Formula	Symmetry	Case	Functional	Remark	Result	measured
amorphous Hf44Zr40Y16 oxide	-	-	r²SCAN+rVV10	a learned potential made the glass	average BEC of Hf 5.04 e; average BEC of O -2.53 e; average BEC of Y 3.92 e; average BEC of Zr 5.03 e	-
Sc-Ru-Rh-Ga compound ScRu2RhGa4	R-3m	-	DFT (r2SCAN)	-	lightness (L*) 77; CIELAB a* -2; CIE 1976 b* coordinate -1; C* (CIELAB color) 2	-
KGdTe2 (potassium gadolinium telluride)	R-3m	-	r²SCAN+rVV10	-	magnetic moment 0.0 Bohr magnetons per atom	-
chalcopyrite MgGeAs2(001) deposited on orthorhombic ThS2(100)	-	-	r²SCAN+rVV10	-	shortest nearest-neighbor distance across the interface 2.35 Å	-
Au-Ga-Sn compound Au4Ga2Sn5	C2/m	-	DFT (r2SCAN)	-	interband contribution to ε_2 at 3 eV 8.2; interband contribution to ε_2 at 5 eV 3.3	-
Co-Ir-Al compound CoIr2Al4	R-3m	-	DFT (r2SCAN)	metallic, and in good metals electrons carry most of the heat	bulk-to-shear modulus ratio 2.16; v_l 5.52 km/s; shear sound velocity 2.95 km/s; average sound velocity 3.30 km/s; Debye characteristic temperature 404 K; κ_min 1.1 W m-1 K-1	-
GdB6 (gadolinium boride)	Pm-3m	-	AM05	in its own antiferromagnetic order	magnetic moment 0.0 Bohr magnetons per atom	-
Pt-Ag compound Pt2Ag	I4/mmm	-	DFT (r2SCAN)	-	lattice constant a 2.763 Å; unit-cell parameter c 12.50 Å; ρ 17.33 g/cm^3; average nearest-neighbor distance 2.763 Å	-
La3Ag2Zn2Si4	Immm	-	DFT (r2SCAN)	-	unscreened intraband plasma energy 3.06 eV; lowest bare plasma energy over all polarisations 2.74 eV; lowest plasmon energy ħω_pl 13.55 eV; solar absorptance of an opaque sample 50 %; visible light transmittance of a 10 nm film 27 %; width of the hyperbolic frequency range 0.00 eV	-
Heusler Ni2HfAl	-	-	DFT (r2SCAN)	metallic, and in good metals electrons carry most of the heat	electronic contribution to the thermal conductivity (WF law, PBEsol, 300 K) 21 W m-1 K-1; bulk-to-shear modulus ratio 3.48; v_l 4.97 km/s; shear sound velocity 2.27 km/s; average sound velocity 2.55 km/s; Debye characteristic temperature 317 K; κ_min 0.92 W m-1 K-1	Debye temperature = 287 K (calorimetric, low-temperature specific heat)
CsPrCdTe3 (cesium praseodymium cadmium telluride)	Cmcm	-	r²SCAN+rVV10	-	elastic constant C44 5.6 GPa; elastic constant C55 16.8 GPa; elastic constant C66 15.0 GPa	-
Y4CuZn2Ga	R-3m	-	DFT (r2SCAN)	metallic, and in good metals electrons carry most of the heat	bulk-to-shear modulus ratio 1.86; v_l 4.51 km/s; shear sound velocity 2.52 km/s; average sound velocity 2.81 km/s; Debye characteristic temperature 297 K; κ_min 0.67 W m-1 K-1	-
GaAl3Sb4 (gallium aluminum antimonide)	P-43m	Si-on-Ga substitution (Si_Ga)	hybrid DFT (HSE06)	-	ε(1+/0) − E_v 1.11 eV; E_c − ε(1+/0) 0.01 eV	-
Sc2AuO2 (scandium gold oxide)	I4/mmm	-	optB88-vdW	-	DOS within ~0.2 eV of E_F 0.181 states/eV per atom	-
ScTeI	Pmmn	-	DD-r²SCANH with spin-orbit coupling	-	minimum direct energy gap less the fundamental gap with the dielectric-dependent hybrid DD-r²SCANH 0.03 eV	-
K3As11	Pbcn	-	r²SCAN+rVV10	-	formation enthalpy -0.3 eV atom⁻¹	-
fcc Fe	Fm-3m	-	DFT (PBEsol)	-	V/N 10 Å³ per atom	volume = 11.58 Å³/atom (diffraction)
beta-Ta2H	-	-	DFT (r2SCAN)	-	shear modulus of elasticity 72.7 GPa; Young's modulus 196 GPa; transverse contraction ratio 0.35; ρ 15.6 g/cm^3; K 212 GPa; universal elastic anisotropy index 0.18	-
Cs6PbBr8 (cesium lead bromide)	R-3	-	r²SCAN+rVV10	-	Cs 5p orbital occupancy per atom 6.0; DOS-weighted average of E − E_VBM over occupied Cs 5p states -6.82 eV; Pb 6s orbital occupancy per atom 2.0; DOS-weighted average of E − E_VBM over occupied Pb 6s states -6.09 eV; Pb 6p orbital occupancy per atom 1.4; Br 4p orbital occupancy per atom 5.7	-
SrLu2O4 (strontium lutetium oxide)	Pnma	O-site vacancy (V_O), multiplicity 4, Wyckoff letter c, fractional position 0.48, 0.25, 0.28	hybrid DFT (HSE06)	further charges may be stable	ε(2+/1+) − E_v 2.81 eV; E_c − ε(2+/1+) 2.49 eV; ε(1+/0) − E_v 3.95 eV; E_c − ε(1+/0) 1.35 eV	-
CaNiGe2 (calcium nickel germanide)	Cmcm	(1 0 0) surface plane, outermost layer CaNiGe2, subsurface CaNiGe2	DFT (r2SCAN)	-	half the trace of the surface stress tensor (tensile positive) 0.9 N/m	-
BaCaAu4Bi2	R-3m	-	r²SCAN+rVV10	-	intraband plasma frequency 4.73 eV; Fermi velocity v_F (rms) 7.16 ×10⁵ m/s; ρ·λ 16.5 ×10⁻¹⁶ Ω m²; minimum unscreened plasma frequency 3.34 eV; plasma frequency along the direction where it is highest 5.29 eV; resistivity–mean free path product along the best axis 13.3 ×10⁻¹⁶ Ω m²	-
Y(SeH)Se	Pmn21	-	r²SCAN+rVV10	-	exfoliation energy 16.5 meV/Å²; exfoliation energy 48 meV atom⁻¹; single-layer ionisation potential 6.25 eV; χ (monolayer) 4.13 eV	-
In2GeS4	Pnma	-	r²SCAN with spin–orbit coupling	The undoped crystal's own electrons and holes change the coefficient by 10 μV/K or more up to 10¹⁸ per cm³ at 900 K, and the second set's often at heavier doping and lower temperature too. Those values hang on the gap, and on giving electrons and holes the same relaxation time. r2SCAN usually makes a gap too narrow. HSE06 gives these bands a gap of 1.30 eV	undoped electrical conductivity over relaxation time at 600 K 0.00059 ×10¹⁸ per Ω m s; undoped electrical conductivity over relaxation time at 900 K 0.020 ×10¹⁸ per Ω m s	-